Simulation summary

PbZrF₆ (Cmme, No. 67), holes by HSE06 with spin–orbit coupling -> Seebeck coefficient at 300 K (doping 1e+18 per cm³) 571 μV/K, Seebeck coefficient at 300 K (doping 1e+19 per cm³) 375 μV/K, Seebeck coefficient at 300 K (doping 1e+20 per cm³) 199 μV/K, Seebeck coefficient at 300 K (doping 1e+21 per cm³) 80 μV/K
LaSnSe (I4/mmm, No. 139) by r2SCAN+SOC -> density of states within about 0.4 eV of the Fermi level 0.438 states/eV per atom
IrSbSe (Pca2₁, No. 29), holes by HSE06 with spin–orbit coupling -> Seebeck coefficient at 300 K (doping 1e+18 per cm³) 591 μV/K, Seebeck coefficient at 300 K (doping 1e+19 per cm³) 395 μV/K, Seebeck coefficient at 300 K (doping 1e+20 per cm³) 213 μV/K, Seebeck coefficient at 300 K (doping 1e+21 per cm³) 72 μV/K
TiTaMo₄ (Cmmm, No. 65) by r²SCAN -> plasma frequency 6.28 eV, rms Fermi velocity 6.86 ×10⁵ m/s, resistivity times mean free path 8.87 ×10⁻¹⁶ Ω m², lowest plasma frequency 4.87 eV, highest plasma frequency 6.97 eV, resistivity times mean free path along best axis 7.28 ×10⁻¹⁶ Ω m²
Bi2TeS2 (R-3m) by r2SCAN with spin–orbit coupling -> valence spin splitting 0.00 meV, valence spin splitting coefficient α 0.00 eV Å, conduction spin splitting 0.00 meV, conduction spin splitting coefficient α 0.00 eV Å
Fe5Ni (P4/mmm), +1.5% uniaxial strain along [001] by LDA (remark: not the ground state) -> density of states within about 0.2 eV of the Fermi level 0.902 states/eV per atom, spin polarisation near the Fermi level -22.06 %, largest spin moment on one atom 2.453 μB
Zn3CdSSe3 (R3m) by r²SCAN -> volume 19.1 Å³/atom
LuTa₇O₁₉ (P6̄c2, No. 188) by r²SCAN -> shear modulus 60 GPa, Young's modulus 163 GPa
YNi2Sb2 (P4/nmm) by r²SCAN -> colour CIELAB (L*) 77, colour CIELAB (a*) -2, colour CIELAB (b*) 4, colour CIELAB (C*) 5
Nb₆CN₂ (P312, No. 149) by HSE -> bulk modulus 281 GPa
NiRh₄Ir₅ (P4/mmm, No. 123) by r²SCAN -> mean Bader charge (Ni) 0.30 e, mean Bader charge (Rh) 0.12 e, mean Bader charge (Ir) -0.15 e
YNb₂B₆ (P6/mmm, No. 191) by r²SCAN -> reflectance (450 nm) 47 %, reflectance (550 nm) 50 %, reflectance (633 nm) 49 %, reflectance (650 nm) 49 %
MgZn7Se8 (F-43m), Mg vacancy by r2SCAN with HSE06 band edges (remark: further charges may be stable) -> transition level above valence band (-1/-2) 1.09 eV, transition level below conduction band (-1/-2) 1.40 eV
Na₂MnGeF₆ (R3, No. 146) by r2SCAN+U -> mean Bader charge (Na) 0.90 e, mean Bader charge (Mn) 1.64 e, mean Bader charge (Ge) 1.55 e, mean Bader charge (F) -0.83 e
Sr3Sn2 (P43212) by r²SCAN -> shear modulus 18.3 GPa, Young's modulus 46.1 GPa, Poisson ratio 0.26, density 4.70 g/cm³, hydrostatic bulk modulus 31.9 GPa, universal anisotropy index 0.71
GeCu2O4 (Fddd), +2% biaxial strain in the (110) plane by rMS-RPBEl -> largest spin moment on one atom 0.651 μB; vs measured: unstrained GeCu2O4 (I41/amd): ordered moment 0.89 μB (for Cu, 2 K, neutron powder diffraction)
KBiO₂ (C2/c, No. 15) by GGA-PBEsol -> lowest optical phonon at the zone centre (negative if imaginary) 64.17 cm⁻¹, mean lattice thermal conductivity at 300 K 2.156 W/(m K), mean lattice thermal conductivity at 300 K with a single isotope of each element 2.159 W/(m K)
Ag₂PuO₄ (Cmmm, No. 65) by r2SCAN+U -> magnetisation 0.18 T
CaAu₄Ag₂ (I4/mmm, No. 139), (101) surface plane, slab thickness = 8.5 Å by r2SCAN+SOC (remark: doubtful: it includes the strain energy of another functional's geometry) -> surface energy 0.97 J/m2
LaBiO₄ (C2/c, No. 15) by r2SCAN shifted to the HSE06 gap -> theoretical onset above band gap 0.16 eV, onset of direct absorption at 10 per μm 3.22 eV, direct absorption at 589 nm 0.00 per μm, efficiency of an ideal solar cell 0.5 μm thick by direct absorption 10.1 %
Ru₂AlSi (P4/mmm, No. 123) by r²SCAN (remark: metallic, and in good metals electrons carry most of the heat) -> bulk over shear modulus 1.86, longitudinal sound speed 7.19 km/s, transverse sound speed 4.03 km/s, mean sound speed 4.48 km/s, Debye temperature 572 K, minimum lattice thermal conductivity 1.6 W/(m K)
TiGeTe₆ (C2/m, No. 12), electrons by r2SCAN with spin–orbit coupling (remark: The undoped crystal's own electrons and holes change the coefficient by 10 μV/K or more up to 10¹⁹ per cm³ at 600 K and up to 10²⁰ at 900 K, and the second set's often at heavier doping and lower temperature too. Those values hang on the gap, and on giving electrons and holes the same relaxation time. r2SCAN usually makes a gap too narrow. HSE06 gives these bands a gap of 0.48 eV) -> Seebeck coefficient at 600 K (doping 1e+18 per cm³) -94 μV/K, Seebeck coefficient at 600 K (doping 1e+19 per cm³) -308 μV/K, Seebeck coefficient at 600 K (doping 1e+20 per cm³) -213 μV/K, Seebeck coefficient at 600 K (doping 1e+21 per cm³) -52 μV/K
Mo₂CrPdN (P4/mmm, No. 123) by OFR2 -> net moment 0.25 μB/atom
CaK₂Se₂ (P3̄m1, No. 164), +0.8% equibiaxial strain in (101̄0) by MS0 -> volume 32.3 Å³/atom
Cs2AgF4 (Cmce) by BEEF-vdW -> volume 23.8 Å³/atom; vs measured: Cs2AgF4 (I4/mmm): volume 21.27 Å³/atom (diffraction)
CoSc₇Cl₁₂ (R3̄, No. 148) by HSE06 with spin–orbit coupling (remark: The electrons are so heavy that they may hop rather than move in bands, which the calculation assumes) -> undoped conductivity over relaxation time (a, 600 K) 0.036 ×10¹⁸ per Ω m s, undoped conductivity over relaxation time (a, 900 K) 0.32 ×10¹⁸ per Ω m s, undoped conductivity over relaxation time (c, 600 K) 0.026 ×10¹⁸ per Ω m s, undoped conductivity over relaxation time (c, 900 K) 0.23 ×10¹⁸ per Ω m s
TlIO4 (I41/a) by r²SCAN -> shear modulus 8.4 GPa, Young's modulus 22.9 GPa, Poisson ratio 0.36, density 5.93 g/cm³, hydrostatic bulk modulus 26.5 GPa, universal anisotropy index 2.1
SrCaS2 (P4/mmm), (110) surface by r2SCAN+rVV10 -> surface ionization energy 4.84 eV
Hf₂Nb₂C₃ (R3̄m, No. 166) by r²SCAN -> phonon-limited resistivity at 300 K 20.0 μΩ cm
VTiCN (R3m, No. 160), at 2.5 GPa by HSE -> lowest optical phonon at the zone centre (negative if imaginary) 199.4 cm⁻¹
rock-salt CaS (Fm-3m) by an estimate of Ce³⁺'s light (r2SCAN+U ΔSCF and a learned potential's force constants) -> estimated Stokes shift of Ce³⁺ 0.24 eV, estimated width of each of Ce³⁺'s two emission bands at 300 K 194 meV
Sc₃Se₃S (I4₁32, No. 214), (310) surface plane by r²SCAN -> work function 4.12 eV